At the HSE06 level, a thin film exposing the (001) face of Zr3NbBi (thickness: approx. 11 Å, indexing: ordered cell, substitution: As for outermost Bi) shows a near-Fermi-level density of states (DOS, window half-width ≈ 0.2 eV) of 0.730 states/eV per atom.

According to PBEsol, Cu2GeSb2 (I-42d) has a near-Fermi-level density of states (DOS, window half-width ≈ 0.2 eV) of 0.145 states/eV per atom.

According to r2SCAN+rVV10, fct iron platinum has a near-Fermi-level density of states (DOS, window half-width ≈ 0.2 eV) of 0.610 states/eV per atom, a mean Fermi velocity ⟨v_F⟩ of 5.426 10⁵ m/s, a spin polarisation of the electronic states near the Fermi level of -55.87 % and a highest spin moment of any atom of 3.248 μ_B. Experimentally, FePt (P4/mmm) has an ordered moment of 2.8 μB (for Fe, by neutron diffraction, on a bulk sample).

At the HSE06 level, YSiGe (P63/mmc) (remark: doubtful) shows a near-Fermi-level density of states (DOS, window half-width ≈ 0.2 eV) of 0.481 states/eV per atom.

At the LDA level, Ni5Cu (P-6m2) (-0.75% (0001) biaxial strain) shows a near-Fermi-level density of states (DOS, window half-width ≈ 0.2 eV) of 1.607 states/eV per atom, a spin polarisation of the electronic states near the Fermi level of -74.71 %, a highest spin moment of any atom of 0.611 μ_B, a magnetocrystalline anisotropy energy (MAE, easy axis positive) of -0.032 meV per atom, a magnetocrystalline anisotropy energy per unit volume (positive values favor an easy axis) of -0.506 MJ/m³ and an element-resolved orbital moment for the most magnetic element of 0.040 μ_B.

At the v2-sregTM level, La2ZrO2 (I4/mmm) shows a near-Fermi-level density of states (DOS, window half-width ≈ 0.2 eV) of 1.671 states/eV per atom.

At the r2SCAN level, SrCu (R-3m) shows a near-Fermi-level density of states (DOS, window half-width ≈ 0.2 eV) of 0.544 states/eV per atom, an unscreened plasma energy averaged over polarisation directions of 3.963 eV, an ab-plane unscreened plasma frequency of 3.940 eV, a c-axis unscreened plasma energy of 4.008 eV, a bulk resistivity × MFP, directional mean of 19.90 10⁻¹⁶ Ω m² and an in-plane ρλ product of 20.24 10⁻¹⁶ Ω m².

At the LDA level, AuAg2Sn4 (C2/m) (+3% (001) biaxial strain) shows a near-Fermi-level density of states (DOS, window half-width ≈ 0.2 eV) of 0.429 states/eV per atom.

According to PBEsol, Nb2Ru7Co (P3m1) has a near-Fermi-level density of states (DOS, window half-width ≈ 0.2 eV) of 0.936 states/eV per atom, a spin polarisation of the electronic states near the Fermi level of -3.72 % and a highest spin moment of any atom of 0.838 μ_B.

At the PBEsol level, Pd2PtCu5 (Cmmm) (constrained to the Pd2PtNi5 lattice) shows a near-Fermi-level density of states (DOS, window half-width ≈ 0.2 eV) of 0.499 states/eV per atom.

At the PBEsol level, LaRuNiGa2 (P4/nmm) shows a near-Fermi-level density of states (DOS, window half-width ≈ 0.2 eV) of 0.815 states/eV per atom.

At the SCAN+rVV10 level, BaMn2Sn2 (I4/mmm) shows a near-Fermi-level density of states (DOS, window half-width ≈ 0.2 eV) of 0.236 states/eV per atom and a highest spin moment of any atom of 4.074 μ_B.